formula & space group & measured & theory & result \\
\hline
Y$_{2}$SeI$_{2}$ & R$\bar{3}$m & - & r2SCAN+rVV10, harmonic & maximum phonon wavenumber at the r2SCAN level 231 1/cm; r2SCAN phonon entropy S$_{ph}$(298 K) 207.5 J/(mol K); frequency of the most unstable phonon mode in r2SCAN with van der Waals corrections (negative, or 0 if none is unstable) 0 1/cm \\
Ag$_{2}$CdSiSe$_{4}$ & I$\bar{4}$2m & - & r2SCAN+rVV10, harmonic & maximum phonon wavenumber at the r2SCAN level 427 1/cm; r2SCAN phonon entropy S$_{ph}$(298 K) 335.2 J/(mol K); largest imaginary phonon frequency (r2SCAN, given as negative, 0 if none) 0 1/cm; r2SCAN Ag-projected mean phonon frequency ⟨ω⟩ 74 1/cm; force constant averaged over Ag atoms (DFT, r2SCAN with dispersion) 53.2 N/m \\
chalcopyrite LiGaTe2 & I-42d & - & r2SCAN+rVV10, harmonic & maximum phonon wavenumber at the r2SCAN level 345 1/cm; r2SCAN phonon entropy S$_{ph}$(298 K) 149.6 J/(mol K); largest imaginary phonon frequency (r2SCAN, given as negative, 0 if none) 0 1/cm; RMS displacement of Te along one axis at 0 K (r2SCAN) 0.0437 Å; r2SCAN Te-projected mean phonon frequency ⟨ω⟩ 100 1/cm; ⟨F⟩_Te (r²SCAN) 105 N/m \\
Y3C2 & P-3m1 & - & r2SCAN+rVV10, harmonic & maximum phonon wavenumber at the r2SCAN level 567 1/cm; r2SCAN phonon entropy S$_{ph}$(298 K) 128.0 J/(mol K); frequency of the most unstable phonon mode in r2SCAN with van der Waals corrections (negative, or 0 if none is unstable) 0 1/cm \\
Zn2Te3O8 & C2/c & standard entropy = 299.3 J/(mol K) (powder, 298.15 K, relaxation calorimetry) & r2SCAN+rVV10, harmonic & maximum phonon wavenumber at the r2SCAN level 764 1/cm; r2SCAN phonon entropy S$_{ph}$(298 K) 296 J/(mol K); largest imaginary phonon frequency (r2SCAN, given as negative, 0 if none) 0 1/cm; r2SCAN Te-projected mean phonon frequency ⟨ω⟩ 183 1/cm; ⟨F⟩_Te (r²SCAN) 434 N/m \\
NiAs-type ScTe & - & - & r2SCAN+rVV10, harmonic & maximum phonon wavenumber at the r2SCAN level 223 1/cm; r2SCAN phonon entropy S$_{ph}$(298 K) 73.0 J/(mol K); largest imaginary phonon frequency (r2SCAN, given as negative, 0 if none) 0 1/cm; RMS displacement of Te along one axis at 0 K (r2SCAN) 0.0368 Å; r2SCAN Te-projected mean phonon frequency ⟨ω⟩ 116 1/cm; ⟨F⟩_Te (r²SCAN) 117 N/m \\
AgCu$_{2}$SbTe$_{4}$ & I$\bar{4}$2m & - & r2SCAN+rVV10, harmonic & maximum phonon wavenumber at the r2SCAN level 184 1/cm; r2SCAN phonon entropy S$_{ph}$(298 K) 357.6 J/(mol K); largest imaginary phonon frequency (r2SCAN, given as negative, 0 if none) 0 1/cm; RMS displacement of Sb along one axis at 0 K (r2SCAN) 0.0405 Å; r2SCAN Sb-projected mean phonon frequency ⟨ω⟩ 124 1/cm; ⟨F⟩_Sb (r²SCAN) 135 N/m \\
La$_{2}$TeI$_{2}$ & R$\bar{3}$m & - & r2SCAN+rVV10, harmonic & maximum phonon wavenumber at the r2SCAN level 167 1/cm; r2SCAN phonon entropy S$_{ph}$(298 K) 241.5 J/(mol K); frequency of the most unstable phonon mode in r2SCAN with van der Waals corrections (negative, or 0 if none is unstable) 0 1/cm \\